{"formula": "AgBaFTe", "sg": "P4/nmm", "xc": "r²SCAN", "magnetic moment [μB per atom]": 0.00}
{"formula": "rock-salt magnesium selenide", "sg": "Fm-3m", "xc": "AM05", "electron effective mass [electron masses]": 0.29}
{"formula": "Ca–P pair in the 10 nm Ga25In11N36 layer", "xc": "VASP (PBE)", "level above the valence edge [eV]": 0.5855, "log10 of the SRH lifetime [s]": -4.70, "internal quantum efficiency at 1000 A/cm² [%]": 53.2}
{"formula": "CdGeLi2O4", "sg": "I-4", "xc": "r²SCAN", "formation energy [eV per atom]": -1.89}
{"formula": "Cs2AgTaTe4", "sg": "Fddd", "xc": "GGA-PBE", "volume [Å³ per atom]": 43.5}
{"formula": "LiCdGaF6", "sg": "P-31c", "xc": "a symmetry test for polarity (on r²SCAN's structure)", "ideal switching field [MV/cm]": 0.0}
{"formula": "BNaPt3", "sg": "P6/mmm", "xc": "r²SCAN", "volume [Å³ per atom]": 14.8, "observed": "volume = 14.67 Å³/atom (diffraction)"}
{"formula": "CsI4MnNa", "sg": "I222", "xc": "r²SCAN+U+rVV10", "volume [Å³ per atom]": 44.6}
{"formula": "ordered Sc0.5In0.5N", "sg": "P-4m2", "case": "biaxially strained by +0.5% in the (001) plane", "xc": "GGA-PBE", "computed band gap [eV]": 1.21}
{"formula": "F2NbS2", "sg": "P-1", "xc": "r²SCAN+rVV10", "density [g/cm³]": 3.91, "energy above competing phases [meV/atom]": 14, "cohesive energy [eV/atom]": 5.01}
{"formula": "Ba4ClFN2", "sg": "R-3m", "xc": "PBEsol, harmonic", "top of the phonon spectrum by PBEsol [cm⁻¹]": 420, "most imaginary phonon (negative, or 0 if there is none) by PBEsol [cm⁻¹]": 0, "frequency of the lowest optical phonon at the zone's centre by PBEsol (negative if imaginary) [cm⁻¹]": 22, "mean frequency of Ba's vibrations by PBEsol [cm⁻¹]": 88, "root-mean-square displacement of Ba along one axis at 298 K by PBEsol [Å]": 0.111}
{"formula": "PbSO3", "sg": "P21/m", "xc": "HSE06@PBE", "computed smallest direct gap [eV]": 4.426}